Q: What does r²SCAN give for orthorhombic TaRh3Zn2 [Cmmm]?
A: The calculated band gap is 0.0 eV.

Task: estimate the r²SCAN result for Cu4TiTe4 [I-42m] (-0.75% uniaxial strain along [110]).
Answer: lattice constant a 5.934 Å, lattice constant c 12.10 Å, density 6.332 g/cm³, mean distance to the nearest neighbour 2.566 Å, shortest distance from Cu to its first shell of neighbours 2.546 Å and longest distance from Cu to its first shell of neighbours 2.869 Å

Q: What does r²SCAN give for trigonal Gd6RuSi2S14 [P3]?
A: The magnetisation is 0.34 T.

Task: estimate the r²SCAN result for hexagonal SrMgPt [P-62m].
Answer: unscreened plasma energy of free electrons 3.72 eV, lowest plasmon 7.84 eV, plasmonic quality −ε1/ε2 at 633 nm 0.66, sunlight absorbed by an opaque piece 40 %, daylight through a 10 nm film 38 % and width of hyperbolic range 0.00 eV

Task: estimate the HSE06 result for orthorhombic La4PTe3 [Cmmm].
Answer: density of states within about 0.2 eV of the Fermi level 0.420 states/eV per atom

Q: What does r²SCAN give for CaAc2TcO6 [P21/c]?
A: The largest spin moment within a sphere is 1.71 μB and the best other order less best altermagnet is -0.4 meV per magnetic atom.

Task: estimate the r²SCAN result for BaAl4S7 [Pmn21].
Answer: formation energy -1.5 eV per atom

Q: What does r2SCAN+D3(BJ) give for HfZrPtS6 [P3m1] (+2.25% biaxial strain in the (0001) plane, other dimensions held)?
A: The lowest optical phonon at the zone centre (negative if imaginary) is 20.53 cm⁻¹.

Q: What does HSE06 give for FeSi2 [Fm-3m] (+1.2% biaxial strain in the (001) plane)?
A: The density of states within about 0.2 eV of the Fermi level is 0.666 states/eV per atom, the mean Fermi velocity is 5.432 10⁵ m/s, the energy relative to the unstrained cell is 1.950 meV/atom and the mean in-plane stress, positive in tension is 1.709 GPa.

Q: What does r²SCAN give for orthorhombic Rh3Au2In8 [Cmmm]?
A: The plasma frequency is 4.85 eV, the rms Fermi velocity is 7.20 ×10⁵ m/s, the resistivity times mean free path is 16.3 ×10⁻¹⁶ Ω m², the lowest plasma frequency is 4.74 eV, the highest plasma frequency is 4.93 eV and the resistivity times mean free path along best axis is 15.5 ×10⁻¹⁶ Ω m².

Task: estimate the r²SCAN result for tetragonal CrFe14Al [P4/mmm].
Answer: mean Bader basin volume (Cr) 11.1 Å³, mean Bader basin volume (Fe) 12.2 Å³ and mean Bader basin volume (Al) 7.8 Å³

Q: What does r²SCAN give for monoclinic In2Al3N5 [P2_1]?
A: The volume is 12 Å³ per atom.

Task: estimate the r²SCAN result for orthorhombic BaIn2Si2 [Cmcm].
Answer: states at the Fermi level per eV per atom of its element (Ba 5d) 0.16, states at the Fermi level per eV per atom of its element (In 5s) 0.032, states at the Fermi level per eV per atom of its element (In 5p) 0.15 and states at the Fermi level per eV per atom of its element (Si 3p) 0.14

Q: What does r2SCAN+rVV10 with HSE06 band edges give for interstitial Se in MgZnSe2 [Pna21]?
A: The unpaired electrons (charge +2) is 0.00, the unpaired electrons (charge +1) is 1, the unpaired electrons (charge 0) is 0.00 and the unpaired electrons (charge -2) is 0.00.

As measured, unstrained CaO (Fm-3m) has a highest zone-centre phonon of 295 cm⁻¹ (infrared dielectric response).
Q: What does r²SCAN give for rock salt CaO [Fm-3m] (biaxially strained by -1% in the (110) plane) (remark: without LO-TO splitting)?
A: The highest zone-center phonon is 316 cm⁻¹.

Q: What does r2SCAN with HSE06 band edges give for a missing niobium atom in cubic Cu6TaNbSe8 [F-43m] (optimal growth conditions for forming the defect)?
A: The formation energy with Fermi level at valence band top (charge -2) is 4.71 eV and the formation energy with Fermi level at valence band top (charge -3) is 7.45 eV.

Q: What does r2SCAN+U give for rhombohedral BaNiCr2O8 [R-3]?
A: The bulk over shear modulus is 1.58, the longitudinal sound speed is 4.78 km/s, the transverse sound speed is 2.80 km/s, the mean sound speed is 3.11 km/s, the Debye temperature is 391 K and the minimum lattice thermal conductivity is 1.0 W/(m K).

Task: estimate the rVV10 result for tetragonal Cu2Bi2O2SSe [P4mm] (remark: without LO-TO splitting).
Answer: highest zone-center phonon 409 cm⁻¹

Task: estimate the r²SCAN result for the calcium-sulfur pair (Ca_Ga–S_N) in wurtzite GaN [P6_3mc].
Answer: binding energy (positive if they attract) (Ca_Ga(0) + S_N(+1) → Ca_Ga–S_N(+1)) 0.26 eV and binding energy (positive if they attract) (Ca_Ga(-1) + S_N(+1) → Ca_Ga–S_N(0)) 0.46 eV

Q: What does r2SCAN+rVV10 shifted to the HSE06 gap give for triclinic C18H42O2OsP2 [P-1]?
A: The refractive index at long wavelengths is 1.72, the electronic permittivity is 2.96, the refractive index at 589 nm is 1.75, the birefringence at long wavelengths is 0.112, the birefringence at 589 nm is 0.131 and the Abbe number is 33.

Q: What does r2SCAN+rVV10 with HSE06 band edges give for a cobalt substitutional on gallium in monoclinic Ga2TeS2 [Cc] (4a (0, 0.07, 0), allowed μ_i giving the lowest defect ΔH_f)?
A: The formation energy with Fermi level at valence band top (charge -4) is 10.18 eV.

Q: What does r2SCAN+rVV10 give for tetragonal Ba4SbTe2 [I4_1/amd]?
A: The mean Bader basin volume (Ba) is 33.9 Å³, the mean Bader basin volume (Sb) is 68.1 Å³ and the mean Bader basin volume (Te) is 56.5 Å³.

Q: What does HSE06+SOC give for the Ge/In0.5625Ga0.4375P0.875Sb0.125 heterojunction, coherently strained to (110)-oriented GaAs (remark: this method failed a lab check: barrier for electrons)?
A: The electron barrier from the first layer into the second is 0.141 eV.

Task: estimate the r²SCAN result for monoclinic Ti5Bi2 [C2/m].
Answer: mean Bader charge (Ti) 0.53 e and mean Bader charge (Bi) -1.34 e